Task: estimate the PBEsol result for perovskite CaMoO$_{3}$.
Answer: E$_{form}$ -2.46 eV/atom
Experimentally, it has a formation enthalpy of -296 kcal/mol, or -2.57 eV/atom (298 K).

Q: What does r²SCAN give for LiCaRh$_{2}$In$_{2}$ in P2$_{1}$/m?
A: The mass density is 6.64 g cm⁻³, the decomposition energy (negative if stable) is 92 meV per atom, the crystal binding energy relative to isolated atoms is 3.66 eV/atom and the DOS(E$_{F}$) is 0.39 per eV per atom.

Task: estimate the DD-r²SCANH with spin-orbit coupling result for As$_{2}$O$_{3}$ in Fdd2.
Answer: calculated band-gap energy 5.69 eV
As measured, As2O3 (monoclinic, P21/c) has a band gap of 4.0 eV.

Q: What does PBE give for rock salt NaBr (remark: without LO-TO splitting)?
A: The highest phonon wavenumber at q = 0 (without LO–TO splitting) is 122 cm^-1.
Measurements on NaBr (Fm-3m) find a highest zone-centre phonon of 135 cm⁻¹ (film, far-infrared transmission).